| crystal | symmetry | system | expt. | method | result |
|---|---|---|---|---|---|
| rhombohedral ScAl3Ge3 | R-3 | - | - | r2SCAN | average QTAIM atomic volume of Sc 11.9 Å³; average QTAIM atomic volume of Al 8.8 Å³; average QTAIM atomic volume of Ge 34.9 Å³ |
| monoclinic BaZn2(AsO4)2 | P21/c | Zn antisite on the Ba site | - | r2SCAN with HSE06 band edges | charge-state transition level (+1/0) referenced to the VBM 1.29 eV; charge-state transition level (+1/0) under the CBM 3.90 eV; charge-state transition level (0/−1) referenced to the VBM 4.74 eV |
| film of Pt3Sn(111) on beryllium oxide (10−10) | - | - | - | r2SCAN+rVV10 with HSE06 band edges | electron barrier height 5.74 eV |
| Mo2N | I41/amd | - | formation enthalpy -69.61 kJ/mol, or -0.2405 eV/atom (powder, 298 K, combustion calorimetry) | r2SCAN | ΔEf -0.32 eV/atom |